Simulation summary

AlHf2C MAX phase was studied in r2SCAN, where its energy above the convex hull equals 24 meV/atom, its cohesive energy per atom equals 6.75 eV/atom, its total density of states (TDOS) at E_F equals 0.27 per eV per atom, its Sommerfeld constant without mass enhancement equals 2.52 mJ/(mol K²), its ρ_calc equals 9.94 g/cc and its formation energy with SOC equals -0.772 eV/atom. In experiments on AlHf2C (P63/mmc), the density is 9.94 g/cm³ (theoretical density from lattice parameters).
AlAu2Mg3 [Ibam, orthorhombic] was studied in r2SCAN, where its energy above the convex hull equals 75 meV/atom, its cohesive energy per atom equals 3.04 eV/atom, its total density of states (TDOS) at E_F equals 0.32 per eV per atom, its Sommerfeld constant without mass enhancement equals 4.56 mJ/(mol K²), its ρ_calc equals 7.16 g/cc and its formation energy with SOC equals -0.464 eV/atom.
Within r2SCAN, Zn8Ag3Sr3 [Immm, orthorhombic] is found to have an energy above the convex hull of 52 meV/atom, a cohesive energy per atom of 2.05 eV/atom, a total density of states (TDOS) at E_F of 0.45 per eV per atom, a Sommerfeld constant without mass enhancement of 14.7 mJ/(mol K²) and a ρ_calc of 6.43 g/cc.
Within r2SCAN, harmonic, Rh2CaO4 [Pnma, orthorhombic] is found to have an edge wavenumber ratio ν_high/ν_low for the first gap in the r2SCAN lattice vibration spectrum (1 in the absence of a gap) of 1.15, a zero-point energy E_ZP from r2SCAN phonons of 70.0 meV/atom and a r2SCAN phonon entropy S_ph(298 K) of 116.9 J/(mol K).
Within a learned potential, quasi-harmonic to first order, at constant pressure, without any electrons' part, on a structure that the potential relaxed and DFT didn't, Zr5ScN6 [C2/m, monoclinic] is found to have a C_p at 300 K (MLIP) of 233 J/(mol K).
Within r2SCAN, NiSbSe [Pmn21, orthorhombic] is found to have an energy above the convex hull of 0.0 meV/atom, a cohesive energy per atom of 3.56 eV/atom, a total density of states (TDOS) at E_F of 0.51 per eV per atom, a Sommerfeld constant without mass enhancement of 3.63 mJ/(mol K²), a ρ_calc of 7.34 g/cc and a formation energy with SOC of -0.312 eV/atom.
Within PBEsol+DMFT, a thin film exposing the (110) face of InCuTiMg (roughly 11 Å in thickness, outermost In sites occupied by Al) is found to have an electronic specific heat coefficient of 16.076 mJ/(mol K²).
low-cristobalite AlPO4 was studied in r2SCAN, where its C_V at 50 K equals 15.6 J/(mol K), its C_V at 100 K equals 35.4 J/(mol K), its C_V at 200 K equals 67.8 J/(mol K), its C_V at 298 K equals 90.0 J/(mol K), its C_V at 600 K equals 124.8 J/(mol K) and its C_V at 1000 K equals 139.2 J/(mol K). In the lab, AlPO4 (P3121) shows a heat capacity of 93.18 J/(mol K) (298.15 K, evaluated compilation).
FeCa4O5 [C2/m, monoclinic] was studied in r2SCAN+U, where its C_V at 50 K equals 21 J/(mol K), its C_V at 100 K equals 85 J/(mol K), its C_V at 200 K equals 173 J/(mol K), its C_V at 298 K equals 209 J/(mol K), its C_V at 600 K equals 238 J/(mol K) and its C_V at 1000 K equals 245 J/(mol K).
VSiO9P2 [P4/ncc, tetragonal] was studied in r2SCAN+U, where its vibrational entropy S_vib at T = 50 K equals 12 J/(mol K), its vibrational entropy S_vib at T = 100 K equals 46 J/(mol K), its vibrational entropy S_vib at T = 200 K equals 121 J/(mol K), its vibrational entropy S_vib at T = 298 K equals 191 J/(mol K), its vibrational entropy S_vib at T = 600 K equals 358 J/(mol K) and its vibrational entropy S_vib at T = 1000 K equals 506 J/(mol K).
Ni4LaCa [F-43m, cubic] was studied in r2SCAN, where its energy above the convex hull equals 12 meV/atom, its cohesive energy per atom equals 4.31 eV/atom, its total density of states (TDOS) at E_F equals 0.95 per eV per atom, its Sommerfeld constant without mass enhancement equals 13.50 mJ/(mol K²) and its ρ_calc equals 7.34 g/cc.
β-AlH3 was studied in r2SCAN, where its C_V at 50 K equals 3.2 J/(mol K), its C_V at 100 K equals 10.8 J/(mol K), its C_V at 200 K equals 25.2 J/(mol K), its C_V at 298 K equals 38.0 J/(mol K), its C_V at 600 K equals 66.4 J/(mol K) and its C_V at 1000 K equals 83.2 J/(mol K). In the lab, AlH3 (R-3c) shows a heat capacity of 40.2 J/(mol K) (298.15 K, evaluated compilation).
Y2Zn [I4/mmm] was studied in r2SCAN, where its energy above the convex hull equals 28 meV/atom, its cohesive energy per atom equals 3.48 eV/atom, its total density of states (TDOS) at E_F equals 0.81 per eV per atom, its Sommerfeld constant without mass enhancement equals 5.70 mJ/(mol K²) and its ρ_calc equals 5.11 g/cc.
BiTiSbO6 [P312] was studied in r2SCAN, where its C_V at 50 K equals 33.3 J/(mol K), its C_V at 100 K equals 72.0 J/(mol K), its C_V at 200 K equals 135.9 J/(mol K), its C_V at 298 K equals 171.9 J/(mol K), its C_V at 600 K equals 207.9 J/(mol K) and its C_V at 1000 K equals 218.7 J/(mol K).
Within PBEsol+DMFT, Ti6O [P-31m] (+2% uniaxial strain along [0001]) is found to have an electronic specific heat coefficient of 14.539 mJ/(mol K²).
In3GeO6 [Cmc21] was studied in r2SCAN, where its energy above the convex hull equals 131 meV/atom, its cohesive energy per atom equals 4.48 eV/atom, its total density of states (TDOS) at E_F equals 0.10 per eV per atom, its Sommerfeld constant without mass enhancement equals 2.3 mJ/(mol K²) and its ρ_calc equals 6.58 g/cc.